First-principles data

* sarcopside-type Ni3(PO4)2: Boltzmann equation in r2SCAN+U (remark: without scattering by spins) κ_lat anisotropy ratio (max/min) at 300 K from BTE calculations using r2SCAN with a Hubbard U correction 1.67, r2SCAN+U BTE phonon thermal conductivity κph in the direction of poorest heat conduction at 300 K 6.15 W/mK, average κ_lat (r2SCAN+U, 300 K) 8.47 W/mK
* Cu2WO5 [#12]: Boltzmann equation in r2SCAN+U (remark: without scattering by spins) κ_lat anisotropy ratio (max/min) at 300 K from BTE calculations using r2SCAN with a Hubbard U correction 2.53, r2SCAN+U BTE phonon thermal conductivity κph in the direction of poorest heat conduction at 300 K 1.12 W/mK, average κ_lat (r2SCAN+U, 300 K) 1.73 W/mK
* CuGeO3 [#148]: Boltzmann equation in r2SCAN+U (remark: without scattering by spins) κ_lat anisotropy ratio (max/min) at 300 K from BTE calculations using r2SCAN with a Hubbard U correction 1.25, r2SCAN+U BTE phonon thermal conductivity κph in the direction of poorest heat conduction at 300 K 3.04 W/mK, average κ_lat (r2SCAN+U, 300 K) 3.30 W/mK
* NiPtO3 [#33]: Boltzmann equation in r2SCAN+U (remark: without scattering by spins) κ_lat anisotropy ratio (max/min) at 300 K from BTE calculations using r2SCAN with a Hubbard U correction 1.14, r2SCAN+U BTE phonon thermal conductivity κph in the direction of poorest heat conduction at 300 K 25.43 W/mK, average κ_lat (r2SCAN+U, 300 K) 27.4 W/mK
* ZnCrTi(PO4)3 [#161]: Boltzmann equation in r2SCAN+U (remark: without scattering by spins) κ_lat anisotropy ratio (max/min) at 300 K from BTE calculations using r2SCAN with a Hubbard U correction 1.13, r2SCAN+U BTE phonon thermal conductivity κph in the direction of poorest heat conduction at 300 K 1.97 W/mK, average κ_lat (r2SCAN+U, 300 K) 2.14 W/mK
* inverse spinel NiFe2O4 [#74]: Boltzmann equation in r2SCAN+U (remark: without scattering by spins) κ_lat anisotropy ratio (max/min) at 300 K from BTE calculations using r2SCAN with a Hubbard U correction 1.08, r2SCAN+U BTE phonon thermal conductivity κph in the direction of poorest heat conduction at 300 K 27.74 W/mK, average lattice thermal conductivity at 300 K from the Boltzmann transport equation with r2SCAN+U 29.00 W/mK, average lattice thermal conductivity at 300 K for a grain size of 20 nm (r2SCAN+U) 6.21 W/mK [experiment: NiFe2O4 (Fd-3m): thermal conductivity = 12.3 W/(m K) (polycrystal, 93.3% dense, 300 K, laser flash diffusivity)]